Computed values

When NbSSe (P-3m1) is calculated with r2SCAN+rVV10 (remark: the magnetic order is undecided), the largest atom-resolved magnetic moment is 0.45 μB, the magnetisation μ<sub>0M</sub> is 0.15 T, the magnitude of the spin polarisation of the Fermi-level density of states is 65 % and the energy of the lowest non-ferromagnetic order relative to the ferromagnetic state is 1 meV per magnetic atom.

We ran r2SCAN on Ca<sub>2</sub>N<sub>2</sub>Ni (I4/mmm) and found that its largest atom-resolved magnetic moment is 1.09 μB, its magnetisation μ<sub>0M</sub> is 0.00 T and its energy of the lowest non-ferromagnetic order relative to the ferromagnetic state is -61 meV per magnetic atom.

When BeCo<sub>3</sub>Ge<sub>3</sub>Ni<sub>2</sub> (P3m1) is calculated with r2SCAN, the largest atom-resolved magnetic moment is 1.62 μB, the magnetisation μ<sub>0M</sub> is 0.00 T, the magnitude of the spin polarisation of the Fermi-level density of states is 0.00 % and the energy of the lowest non-ferromagnetic order relative to the ferromagnetic state is -5 meV per magnetic atom.

When Co<sub>7</sub>V (P-6m2) is calculated with r2SCAN, the largest atom-resolved magnetic moment is 1.93 μB, the magnetisation μ<sub>0M</sub> is 1.21 T and the magnitude of the spin polarisation of the Fermi-level density of states is 59 %.

When Mg3Cr2S6 (P-31c) is calculated with r2SCAN, the largest atom-resolved magnetic moment is 2.75 μB, the magnetisation μ<sub>0M</sub> is 0.00 T and the energy of the lowest non-ferromagnetic order relative to the ferromagnetic state is -2.7 meV per magnetic atom.

We ran r2SCAN on CuLiMn<sub>3</sub>Se<sub>4</sub> (P-43m) and found that its largest atom-resolved magnetic moment is 4.25 μB, its magnetisation μ<sub>0M</sub> is 0.00 T and its energy of the lowest non-ferromagnetic order relative to the ferromagnetic state is -110 meV per magnetic atom.

When GaIn<sub>8</sub>Mo<sub>2</sub> (P4/mmm) is calculated with r2SCAN, the largest atom-resolved magnetic moment is 0.41 μB, the magnetisation μ<sub>0M</sub> is 0.00 T and the magnitude of the spin polarisation of the Fermi-level density of states is 30 %.

We ran HSE06 on Fe<sub>2</sub>NiO<sub>4</sub> (C2/m) and found that its largest atom-resolved magnetic moment is 3.99 μB, its magnetisation μ<sub>0M</sub> is 0.00 T and its energy of the lowest non-ferromagnetic order relative to the ferromagnetic state is -180 meV per magnetic atom. In the lab, Fe2NiO4 (inverse spinel, Fd-3m) shows an ordered moment of 4.86 μB (for Fe, tetrahedral A site, neutron diffraction). In the lab, Fe2NiO4 (spinel, Fd-3m) shows a saturation magnetisation of 0.339 T (290 K).

When H<sub>12</sub>RhZr<sub>4</sub> (Im-3m) is calculated with r2SCAN, the largest atom-resolved magnetic moment is 0.28 μB, the magnetisation μ<sub>0M</sub> is 0.00 T, the magnitude of the spin polarisation of the Fermi-level density of states is 0.00 % and the energy of the lowest non-ferromagnetic order relative to the ferromagnetic state is -21.1 meV per magnetic atom.

When C<sub>2</sub>CaMnY (Pnma) is calculated with r2SCAN, the largest atom-resolved magnetic moment is 1.08 μB, the magnetisation μ<sub>0M</sub> is 0.00 T, the magnitude of the spin polarisation of the Fermi-level density of states is 0.00 % and the energy of the lowest non-ferromagnetic order relative to the ferromagnetic state is -25 meV per magnetic atom.

When LaNbS<sub>3</sub> (Pnma) is calculated with r2SCAN+rVV10, the largest atom-resolved magnetic moment is 0.82 μB, the magnetisation μ<sub>0M</sub> is 0.00 T and the energy of the lowest non-ferromagnetic order relative to the ferromagnetic state is -57 meV per magnetic atom.

When Si<sub>4</sub>Tc<sub>3</sub>Zr<sub>2</sub> (C2/c) is calculated with r2SCAN (remark: the magnetic order is undecided), the largest atom-resolved magnetic moment is 0.27 μB, the magnetisation μ<sub>0M</sub> is 0.00 T, the magnitude of the spin polarisation of the Fermi-level density of states is 0.00 % and the energy of the lowest non-ferromagnetic order relative to the ferromagnetic state is -2 meV per magnetic atom.

We ran r2SCAN on MnRuSi<sub>2</sub> (P2<sub>1</sub>) (remark: the magnetic order is undecided) and found that its largest atom-resolved magnetic moment is 2.78 μB, its magnetisation μ<sub>0M</sub> is 0.00 T, its magnitude of the spin polarisation of the Fermi-level density of states is 0.00 % and its energy of the lowest non-ferromagnetic order relative to the ferromagnetic state is -1 meV per magnetic atom.

We ran r2SCAN+U on MgO<sub>13</sub>Sr<sub>4</sub>V<sub>3</sub> (P2<sub>1</sub>/m) and found that its largest atom-resolved magnetic moment is 0.81 μB, its magnetisation μ<sub>0M</sub> is 0.00 T and its energy of the lowest non-ferromagnetic order relative to the ferromagnetic state is -2 meV per magnetic atom.

When CaMnN<sub>3</sub>Ti (Imm2) is calculated with r2SCAN, the largest atom-resolved magnetic moment is 2.90 μB, the magnetisation μ<sub>0M</sub> is 0.00 T and the energy of the lowest non-ferromagnetic order relative to the ferromagnetic state is -147 meV per magnetic atom.

When CoInSc<sub>2</sub> (P4/mmm) is calculated with r2SCAN (remark: the magnetic order is undecided), the largest atom-resolved magnetic moment is 1.58 μB, the magnetisation μ<sub>0M</sub> is 0.15 T, the magnitude of the spin polarisation of the Fermi-level density of states is 9 % and the energy of the lowest non-ferromagnetic order relative to the ferromagnetic state is 3 meV per magnetic atom.

We ran r2SCAN on Hf3W2Tc4Zn (R3m) (remark: the magnetic order is undecided) and found that its largest atom-resolved magnetic moment is 0.14 μB, its magnetisation μ<sub>0M</sub> is 0.01 T and its magnitude of the spin polarisation of the Fermi-level density of states is 1 %.

When K4Fe3BO8 (Cc) is calculated with r2SCAN+U, the largest atom-resolved magnetic moment is 3.68 μB, the magnetisation μ<sub>0M</sub> is 0.00 T and the energy of the lowest non-ferromagnetic order relative to the ferromagnetic state is -160 meV per magnetic atom.

When CeCmO<sub>4</sub> (I4<sub>1</sub>/amd) is calculated with r2SCAN, the largest atom-resolved magnetic moment is 5.79 μB, the magnetisation μ<sub>0M</sub> is 0.00 T and the energy of the lowest non-ferromagnetic order relative to the ferromagnetic state is -28 meV per magnetic atom.

We ran r2SCAN on 6H-BaTcO3 (P63/mmc) and found that its largest atom-resolved magnetic moment is 1.46 μB, its magnetisation μ<sub>0M</sub> is 0.00 T and its energy of the lowest non-ferromagnetic order relative to the ferromagnetic state is -307 meV per magnetic atom.

We ran r2SCAN on F<sub>6</sub>OYb<sub>4</sub> (P4<sub>2</sub>/nmc) (remark: the magnetic order is undecided) and found that its largest atom-resolved magnetic moment is 0.16 μB, its magnetisation μ<sub>0M</sub> is 0.00 T, its magnitude of the spin polarisation of the Fermi-level density of states is 0.00 % and its energy of the lowest non-ferromagnetic order relative to the ferromagnetic state is -2 meV per magnetic atom.

We ran r2SCAN on BaGdO (P2<sub>1</sub>/c) and found that its largest atom-resolved magnetic moment is 6.92 μB, its magnetisation μ<sub>0M</sub> is 0.00 T and its magnitude of the spin polarisation of the Fermi-level density of states is 5 %.

When CoFe<sub>2</sub>Ge (P4/mmm) is calculated with r2SCAN, the largest atom-resolved magnetic moment is 2.88 μB, the magnetisation μ<sub>0M</sub> is 1.73 T, the magnitude of the spin polarisation of the Fermi-level density of states is 45 % and the energy of the lowest non-ferromagnetic order relative to the ferromagnetic state is 67.2 meV per magnetic atom. As measured, CoFe2Ge (F-43m) has a saturation moment per atom of 1.25 μB (polycrystal, 5 K, SQUID magnetometry at 5 T).

We ran r2SCAN+rVV10 on NiSi2S5 (I212121) and found that its largest atom-resolved magnetic moment is 1.33 μB, its magnetisation μ<sub>0M</sub> is 0.00 T and its energy of the lowest non-ferromagnetic order relative to the ferromagnetic state is -2 meV per magnetic atom.

When CeIrNSi (P4/nmm) is calculated with r2SCAN, the largest atom-resolved magnetic moment is 0.81 μB, the magnetisation μ<sub>0M</sub> is 0.00 T, the magnitude of the spin polarisation of the Fermi-level density of states is 0.00 % and the energy of the lowest non-ferromagnetic order relative to the ferromagnetic state is -8 meV per magnetic atom.

When Fe<sub>11</sub>Si<sub>5</sub> (Pm-3m) is calculated with r2SCAN (remark: the magnetic order is undecided), the largest atom-resolved magnetic moment is 2.81 μB, the magnetisation μ<sub>0M</sub> is 1.09 T, the magnitude of the spin polarisation of the Fermi-level density of states is 39 % and the energy of the lowest non-ferromagnetic order relative to the ferromagnetic state is 15 meV per magnetic atom.

When Sc3CoGa5 (Amm2) is calculated with r2SCAN, the largest atom-resolved magnetic moment is 0.98 μB, the magnetisation μ<sub>0M</sub> is 0.00 T, the magnitude of the spin polarisation of the Fermi-level density of states is 0.00 % and the energy of the lowest non-ferromagnetic order relative to the ferromagnetic state is -29 meV per magnetic atom.

When Ni<sub>2</sub>O<sub>4</sub>Ti (Cmmm) is calculated with r2SCAN+U, the largest atom-resolved magnetic moment is 1.67 μB, the magnetisation μ<sub>0M</sub> is 0.00 T and the energy of the lowest non-ferromagnetic order relative to the ferromagnetic state is -92 meV per magnetic atom.

We ran r2SCAN+U on Cu3Al2CrO6 (C2/m) and found that its largest atom-resolved magnetic moment is 2.41 μB, its magnetisation μ<sub>0M</sub> is 0.00 T and its energy of the lowest non-ferromagnetic order relative to the ferromagnetic state is -28 meV per magnetic atom.

We ran r2SCAN on GdAsO (Amm2) (remark: the magnetic order is undecided) and found that its largest atom-resolved magnetic moment is 6.85 μB, its magnetisation μ<sub>0M</sub> is 0.00 T, its magnitude of the spin polarisation of the Fermi-level density of states is 0.00 % and its energy of the lowest non-ferromagnetic order relative to the ferromagnetic state is -4.2 meV per magnetic atom.

We ran r2SCAN on ZrTi2Bi (Cmcm) and found that its largest atom-resolved magnetic moment is 0.70 μB, its magnetisation μ<sub>0M</sub> is 0.00 T, its magnitude of the spin polarisation of the Fermi-level density of states is 0.00 % and its energy of the lowest non-ferromagnetic order relative to the ferromagnetic state is -25 meV per magnetic atom.

When Sc2WCoOs4B2 (P2/m) is calculated with r2SCAN, the largest atom-resolved magnetic moment is 0.98 μB, the magnetisation μ<sub>0M</sub> is 0.00 T, the magnitude of the spin polarisation of the Fermi-level density of states is 0.00 % and the energy of the lowest non-ferromagnetic order relative to the ferromagnetic state is -16 meV per magnetic atom.